Measured properties

Q: What conventional cell volume has been measured for YbCu2 (Imma, 12 atoms per cell, diffraction)?
A: 218.7 Å³.

Q: What conventional cell volume has been measured for C14H18MgO (C2/c, Z = 4, 193 K, diffraction)?
A: 1263 Å³.

Task: give the experimental result for KTaO3 (perovskite, Pm-3m, Z = 1, cubic or pseudocubic cell).
Answer: conventional cell volume 63.45 Å³

Task: give the experimental result for LiBeAs (P4/nmm, Z = 2, X-ray diffraction).
Answer: conventional cell volume 87.41 Å³

Q: What conventional cell volume has been measured for CuC6N14H10Cl2 (P21/c, 66 atoms per cell, 293 K, diffraction)?
A: 754 Å³.

Q: What conventional cell volume has been measured for Cd4GeS6 (Cc, Z = 4, 293 K, diffraction)?
A: 1015 Å³.

Q: What conventional cell volume has been measured for Co2Ge3Te3 (R-3, hexagonal axes, Z = 12, 295 K, synchrotron powder XRD)?
A: 1990 Å³.

Q: What conventional cell volume has been measured for HfO2 (cubic, Fm-3m, Z = 4)?
A: 133.4 Å³.

Task: give the experimental result for CoSi2 (cubic, Fm-3m, 12 atoms per cell).
Answer: conventional cell volume 154.3 Å³

Task: give the experimental result for C3H4O2N6 (P21/c, 60 atoms per cell, 295 K, diffraction).
Answer: conventional cell volume 613.6 Å³

Task: give the experimental result for URhGe (orthorhombic TiNiSi type, Pnma, 12 atoms per cell, 300 K, Pnma setting, X-ray powder diffraction).
Answer: conventional cell volume 224.2 Å³

Task: give the experimental result for K2NaGaF6 (Fm-3m, 40 atoms per cell, 295 K, powder XRD).
Answer: conventional cell volume 562.2 Å³

Q: What conventional cell volume has been measured for CaIrO3 (Cmcm, 20 atoms per cell, powder X-ray diffraction)?
A: 226.5 Å³.

Q: What conventional cell volume has been measured for Ti3Ir (Pm-3n, 8 atoms per cell, diffraction)?
A: 125.2 Å³.

Q: What conventional cell volume has been measured for SmNi3Ge3 (I4/mmm, Z = 4, diffraction)?
A: 415.6 Å³.

Q: What conventional cell volume has been measured for Cs2Al(NO3)5 (P3121, 69 atoms per cell, single crystal, X-ray diffraction)?
A: 1081 Å³.